Computed values

| formula | symmetry | case | theory | remark | result | measured |
|---|---|---|---|---|---|---|
| silver cobalt titanium oxide (AgCoTiO4) | Pnma, No. 62 | - | PBE+U | - | largest on-site spin moment 3.060 Bohr magnetons | - |
| O | P42/mnm, No. 136 | - | r²SCAN | - | largest on-site spin moment 0.587 Bohr magnetons | - |
| Cs3CuF6 | P-1 | - | r²SCAN | - | largest on-site spin moment 1.224 Bohr magnetons | - |
| LiLa2FeO6 | R-3 | - | vdW-DF-cx | not the ground state | largest on-site spin moment 2.329 Bohr magnetons | - |
| barium manganese antimonide (BaMnSb2) | P4/nmm, No. 129 | - | r²SCAN | - | largest on-site spin moment 4.301 Bohr magnetons | BaMnSb2 (I4/mmm): ordered moment 3.95 μB (for Mn, at 4 K, by neutron diffraction, on a single crystal) |
| Fr2Mn2BrCl5 | Amm2 | +0.8% uniaxial strain along [100] | GGA-PBEsol | not the ground state | largest on-site spin moment 4.424 Bohr magnetons; energy relative to the unstrained structure 0.257 meV atom⁻¹; σ_uniaxial (tensile > 0) 0.353 GPa | - |
| UGeTe | I4/mmm, No. 139 | - | HSE06 | - | largest on-site spin moment 1.927 Bohr magnetons | ordered moment 1.5 μB (for U, 4 K, neutron powder diffraction) |
| uranium antimonide (U3Sb4) | I-43d, No. 220 | - | MS1 | - | largest on-site spin moment 1.988 Bohr magnetons | ordered moment 1.72 μB (Th3P4 type, for U, U1-4 sites, net moment along [001]) |